{"formula": "Ca3NbN3", "sg": "Cmcm", "xc": "HSE06", "calculated VBM–CBM gap [eV]": 1.20}
{"formula": "BaMnO2", "sg": "P2_1/c, #14", "xc": "r2SCAN+U", "theoretical density [g/cm^3]": 5.58, "energy relative to competing phases [meV atom⁻¹]": 84}
{"formula": "wurtzite gallium nitride", "sg": "P6_3mc, #186", "case": "8 GPa", "xc": "PBEsol", "remark": "without LO-TO splitting", "highest Γ-point phonon frequency [1/cm]": 713, "experiment": "GaN (P63mc) at ambient pressure: highest zone-centre phonon = 692 cm⁻¹ (300 K, inelastic x-ray scattering)"}
{"formula": "Sr2GeSe4", "sg": "Ama2", "xc": "r2SCAN+rVV10", "electron density-of-states effective mass [mₑ]": 0.46, "electron effective mass in the lightest direction [mₑ]": 0.40, "m*e along the heaviest axis [mₑ]": 0.61, "energy of the next band above the CBM at the same k-point, relative to the CBM [eV]": 0.82, "DOS effective mass md* for holes [mₑ]": 2.27, "minimum eigenvalue of the hole effective-mass tensor [mₑ]": 1.27}
{"formula": "Cs3RbNi2O6", "sg": "Pm, #6", "xc": "r2SCAN+U", "ΔHf [eV per atom]": -1.13}
{"formula": "Li14MgO8", "sg": "Imm2, #44", "xc": "r²SCAN", "theoretical density [g/cm^3]": 2.12, "cohesive energy [eV per atom]": 4.05}
{"formula": "LiLuO2", "sg": "I4_1/amd, #141", "xc": "r²SCAN", "cell volume per atom [Å³/atom]": 11.9}
{"formula": "Pt5Ga", "sg": "P-62m, #189", "xc": "r²SCAN", "cell volume per atom [Å³/atom]": 15.2}
{"formula": "Cd6Ti6O17(TeO3)", "sg": "P1, #1", "xc": "HSE06", "calculated minimum direct energy gap [eV]": 3.91, "calculated band gap including spin-orbit coupling [eV]": 3.75}
{"formula": "Bi2SnSe4", "sg": "R-3m, #166", "xc": "r2SCAN+rVV10", "theoretical density [g/cm^3]": 7.11, "energy relative to competing phases [meV atom⁻¹]": 10, "cohesive energy [eV per atom]": 3.21}
{"formula": "K4Cl3F", "sg": "Pm-3m", "xc": "PBEsol", "average electron effective mass [mₑ]": 0.47}
{"formula": "CeRuBN", "sg": "P4/nmm, #129", "xc": "r²SCAN", "theoretical density [g/cm^3]": 8.25, "cohesive energy [eV per atom]": 6.37, "DOS at the Fermi level [per eV per atom]": 0.917}
{"formula": "Na2ZrBr6", "sg": "P-31m, #162", "xc": "rev-vdW-DF2", "theoretical density [g/cm^3]": 3.70, "energy relative to competing phases [meV atom⁻¹]": -7}
{"formula": "zinc-blende cadmium telluride", "sg": "F-43m, #216", "case": "+3% strain along [001], no Poisson relaxation", "xc": "PBEsol", "harmonic mean of the directional hole effective masses [mₑ]": 0.119, "strain-induced change in total energy [meV atom⁻¹]": 4.859, "σ_uniaxial (tensile > 0) [GPa]": 1.538, "experiment": "unstrained CdTe (F-43m): hole mass = 0.72 mₑ (of the heavy hole)"}
{"formula": "Sc(CN2)F", "sg": "P2/m, #10", "xc": "r²SCAN", "cell volume per atom [Å³/atom]": 14.1}
{"formula": "Si6B2As4O21", "sg": "P3", "case": "gap: G0W0", "xc": "the Bethe-Salpeter equation (on r2SCAN's bands)", "Eb^BSE (lowest singlet exciton) [eV]": 1.475, "energy separation from S1 to the first bright excitonic state [meV]": 0.000, "energy of the first non-dark singlet exciton relative to the lowest singlet [meV]": 0.000, "total oscillator strength per unit volume of the lowest-energy bright exciton [per nm³]": 0.24, "oscillator strength of the first bright exciton along its strongest polarization direction [per nm³]": 0.4, "E(S1) − E(T1) [meV]": 1227.7}
{"formula": "Na2Li6PtO6", "sg": "R-3, #148", "xc": "HSE06", "calculated minimum direct energy gap [eV]": 3.80}
{"formula": "Ruddlesden-Popper strontium orthotitanate", "case": "-1.5% [001] uniaxial strain", "xc": "r²SCAN", "calculated VBM–CBM gap [eV]": 2.41, "experiment": "unstrained Sr2TiO4 (I4/mmm): band gap = 3.5 eV (powder, UV-Vis against BaSO4)"}
{"formula": "CsYZn3Se5", "sg": "R3m, #160", "xc": "HSE06", "calculated VBM–CBM gap [eV]": 2.51}
{"formula": "hexagonal InGaO3", "sg": "P6_3/mmc, #194", "case": "+3% [0001] uniaxial strain", "xc": "LDA", "average electron effective mass [mₑ]": 0.19}
{"formula": "BeB2O4", "sg": "P2_1, #4", "xc": "PBE", "calculated minimum direct energy gap [eV]": 7.95}
{"formula": "Cu2GaBS4", "sg": "I-42m", "xc": "r²SCAN", "theoretical density [g/cm^3]": 4.30, "cohesive energy [eV per atom]": 4.12}
{"formula": "vanadium diantimonide", "sg": "I4/mcm, #140", "case": "constrained to the TiSb2 lattice", "xc": "PBEsol", "average distance from each atom to its closest neighbor [Å]": 2.873, "mean V-site bond distance (CN = 10) [Å]": 2.876}
{"formula": "SrICl", "sg": "Pnma, #62", "case": "temperature: 300", "xc": "Boltzmann equation in PET-MAD, on a structure that the potential relaxed and DFT didn't", "Tr(κL)/3 at 300 K (BTE, ML interatomic potential) [W/mK]": 0.93, "κph at 300 K along the most thermally conductive direction, from the BTE using a machine learning potential (MLP) [W/mK]": 1.05, "phonon thermal conductivity κph in the direction where it is lowest, from the Boltzmann equation with an ML potential at 300 K [W/mK]": 0.86, "ratio of κL along the most conductive direction to that along the least conductive at 300 K (Boltzmann transport, ML interatomic potential)": 1.22, "orientation-averaged phonon thermal conductivity at 300 K excluding phonon-isotope scattering (BTE with MLIP force constants) [W/mK]": 0.93, "MLIP-BTE average phonon linewidth normalized by frequency at 300 K [%]": 4.0}
{"formula": "BaMn2Bi2", "sg": "I4/mmm, #139", "case": "spins: c", "xc": "r2SCAN with spin-orbit coupling", "energy gap at the r²SCAN level with spin–orbit interaction [eV]": 0.22}
{"formula": "alpha-dysprosium(III) sulfide (100) surface", "xc": "r²SCAN", "remark": "4f levels left out", "VBM depth below vacuum [eV]": 6.45}
{"formula": "ZrLi", "sg": "Pm-3m, #221", "xc": "r²SCAN", "mean density of states in a window of roughly ±0.2 eV centred on EF [states/eV per atom]": 0.978, "mean magnitude of the group velocity on the Fermi surface [10⁵ m/s]": 3.327, "Drude plasma energy ħω_p averaged over directions [eV]": 4.174, "(ρλ)_avg over directions [10⁻¹⁶ Ω m²]": 10.72}
{"formula": "TiNbC2", "sg": "R-3m", "xc": "PET-OMat-S (machine-learned potential)", "ΔHf [eV per atom]": -0.73}
{"formula": "TiMoCu2", "sg": "Pmmm, #47", "xc": "PET-OMat-S (machine-learned potential)", "minimum optical phonon frequency ω_min at the Γ point (imaginary modes negative) [1/cm]": 109.7}
{"formula": "Na2LiF3", "sg": "Immm, #71", "xc": "PW91", "remark": "doubtful", "harmonic mean of the directional hole effective masses [mₑ]": 2.785}
{"formula": "ordered Sc0.5Al0.5N", "sg": "P-4m2, #115", "xc": "GLLB-SC", "harmonic mean of the directional hole effective masses [mₑ]": 2.305}
{"formula": "Tl2PbSiS4", "sg": "Cm", "xc": "r2SCAN+rVV10", "cell volume per atom [Å³/atom]": 25.2}